DFT results

Task: estimate the PBEsol result for PtCuAl (space group P3m1).
Answer: D(E) averaged from about 0.2 eV below to about 0.2 eV above E_F 0.450 states/eV per atom, average Fermi velocity 6.961 10⁵ m/s, Hill-averaged shear modulus G_H 59.67 GPa, Young's modulus (Voigt–Reuss–Hill average) 160.3 GPa, elastic constant C11 239.6 GPa and elastic constant C12 128.0 GPa

Q: What does PBE0 give for LaScB2O6 (space group R-3) (+1.5% uniaxial strain along [11-20])?
A: The calculated direct gap E_g,dir is 7.387 eV.

Q: What does r2SCAN give for SrCuPF (space group P4/nmm)?
A: The mass density is 4.88 g/cm³, the E_compound − E_competing phases is 34 meV per atom, the cohesive energy E_c is 4.47 eV/atom and the N(E_F) is 0.33 per eV per atom.

Q: What does PBE give for CrV2O3 (space group P4/mmm)?
A: The calculated electronic band gap is 0.00 eV.

Task: estimate the r2SCAN result for lithium nitride hydride (Li4NH) (space group I41/a).
Answer: mass density 1.23 g/cm³ and E_compound − E_competing phases -3 meV per atom

Q: What does derived from perturbation theory for the dielectric response (r²SCAN) give for diindium trisulfide (In2S3) (space group Fddd)?
A: The maximum refractive index n over all polarization directions is 2.71 and the ⟨Z*⟩(In) is 3.66 e.

Task: estimate the PET-OMat-S (machine-learned potential) result for RuCuAl4 (space group P4/nmm) (-2% biaxial strain in the (001) plane) (remark: without LO-TO splitting).
Answer: highest phonon wavenumber at q = 0 (without LO–TO splitting) 327 1/cm

Q: What does r2SCAN give for BaZn2N2 (space group P-3m1) (temperature: 300)?
A: The κ_L along the highest-κ direction at room temperature (r2SCAN, BTE) is 3.85 W/(m·K), the r2SCAN-BTE orientationally averaged lattice thermal conductivity at room temperature in the isotopically pure limit is 3.81 W/(m·K), the four-phonon contribution to the total scattering rate of heat-carrying phonons at room temperature (BTE, r2SCAN) is 8 % and the Λ_50 at room temperature (phonon BTE, r2SCAN) is 29.9 nm.

Task: estimate the PBE result for CaSn (space group Cmcm) (on the lattice of BaSn).
Answer: D(E) averaged from about 0.2 eV below to about 0.2 eV above E_F 0.521 states/eV per atom and average Fermi velocity 4.259 10⁵ m/s

Q: What does HSE06+D3(BJ) give for InAu3S2 (space group Pmma)?
A: The calculated electronic band gap is 0.00 eV.

Task: estimate the PBE result for Ta2Os5SiB (space group Pmc21).
Answer: net magnetic moment μ 0.00 μB per atom

Task: estimate the HSE06@PBE result for T2-MgAl2C2 (at 2 GPa).
Answer: calculated electronic band gap 2.50 eV

Q: What does PBEsol give for NiCu2Al (space group F-43m)?
A: The mean atomic volume is 11.6 Å3/atom.

Q: What does r2SCAN give for calcium dicarbide-I (at 20 GPa)?
A: The volume strain ε_V is -19.39 %.

Task: estimate the optB86b-vdW result for AgNbO2F2 (space group Pc).
Answer: net magnetic moment μ 0.00 μB per atom

Task: estimate the HSE06 result for PtSnI6 (space group P42/mcm).
Answer: calculated electronic band gap 0.00 eV

Task: estimate the PBE result for Ti2AlB (space group P63/mmc) (on the lattice of Ti2AlC).
Answer: D(E) averaged from about 0.2 eV below to about 0.2 eV above E_F 0.745 states/eV per atom

Task: estimate the PBEsol result for zinc blende aluminium arsenide (space group F-43m) (+3% uniaxial strain along [001]).
Answer: bulk modulus B_0 69 GPa
Measurements on unstrained AlAs (F-43m) find a bulk modulus of 77.2 GPa.

Q: What does PBE give for NaFe2F6 (space group C2/m)?
A: The formation enthalpy is -2.28 eV/atom.

Q: What does r²SCAN+rVV10 give for Ca4In2N (space group I41/amd)?
A: The mean atomic volume is 24.5 Å3/atom.

Task: estimate the PW91 result for CsPb2Cl5 (space group I4/mcm) (at 3 GPa).
Answer: calculated electronic band gap 3.71 eV
In the lab, CsPb2Cl5 (I4/mcm) at ambient pressure shows an optical gap of 4.46 eV (powder, diffuse reflectance onset).

Q: What does rev-vdW-DF2 give for KRa3F6 (space group R-3m)?
A: The mean atomic volume is 25.6 Å3/atom.

Task: estimate the PBEsol result for niobium(III) nitride (NbN) (space group P-62m).
Answer: net magnetic moment μ 0.00 μB per atom

Task: estimate the Boltzmann equation in PET-MAD, on a structure that the potential relaxed and DFT didn't result for Pt2O3F2 (space group C2/m) (temperature: 300).
Answer: coherence fraction κ_C/κ_L at room temperature (MLIP, BTE) 0.0 %, proportion of heat-carrying phonon scattering due to 4-phonon interactions at room temperature (Peierls-Boltzmann equation, machine-learning force field) 9 % and MFP below which phonons contribute 50% of κ_lat at room temperature (ML potential, BTE) 64.6 nm

Q: What does LAK give for metacinnabar (mercury(II) sulfide)?
A: The mean atomic volume is 27.6 Å3/atom.
In experiments on it, the volume is 25.05 Å³/atom (diffraction).

Q: What does r2SCAN give for L12 scandium trialuminide?
A: The solar absorption efficiency of a flat surface is 40 %, the quasi-static Q_LSPR (−ε_1/ε_2) at 633 nm is 0.00 and the optical reflectance for 633 nm light is 59 %.

Q: What does r2SCAN give for MnCoGa2 (space group I4/mmm)?
A: The net magnetic moment μ is 0.00 μB per atom.
Measurements on MnCoGa2 (Fm-3m) find a saturation moment per atom of 0.335 μB (5 K, magnetometry).

Q: What does r²SCAN+rVV10 give for Hf3Ta3CoTe2 (space group P-62m)?
A: The mass density is 13.64 g/cm³, the E_compound − E_competing phases is 138 meV per atom, the cohesive energy E_c is 6.44 eV/atom and the N(E_F) is 0.76 per eV per atom.

Q: What does r2SCAN give for fluorite-type PtAl2 (space group Fm-3m) (at 1.5 GPa)?
A: The lowest zone-center optical phonon frequency (negative if imaginary) is 243.2 1/cm, the electron-phonon coupling parameter is 0.429 and the electronic mean free path ℓ at room temperature is 13.37 nm.

Q: What does PBE give for Nb5CoRh2 (space group P-4m2)?
A: The largest local moment is 0.55 μ_B, the μ_0M_s is 0.00 T, the absolute spin polarisation at the Fermi level is 0.0 % and the ferromagnetic stabilization energy relative to the lowest competing magnetic order is -0.5 meV per magnetic atom.

Task: estimate the r2SCAN result for Li2Ca2(CO3)3 (space group R32).
Answer: formation enthalpy -2.24 eV/atom

Q: What does r2SCAN give for ScZrP2 (space group R-3m)?
A: The mean atomic volume is 18.6 Å3/atom.